DFT results

formula; symmetry; case; functional; calculated band-gap energy [eV]; lab value
cubic CsGeBr3; Pm-3m; -; SCAN; 0.7; -
InTe; Fm-3m; at p = 8 GPa; PW91; 0.0; InTe (tetragonal TlSe-type, I4/mcm) at ambient pressure: band gap 0.4 eV (77 K, scanning tunnelling spectroscopy)
NaMnO2; P2_1/c; -; PBE; 0.7; -
Sr2NH; R-3m; -; HSE06+D3(BJ); 2.8; -
Ge; -; -; r²SCAN; 0.4; -
chalcopyrite CdSiAs2; -; -; LDA; 0.5; band gap 1.6 eV
ordered Mg0.75Zn0.25O; I4/mmm; under biaxial strain of +2.4% in the (001) plane; PBE; 2.4; -
SiO2; I4_1/amd; -; PBE0@PBE; 8.9; SiO2 (hexagonal, P3121): band gap 8.9 eV (direct)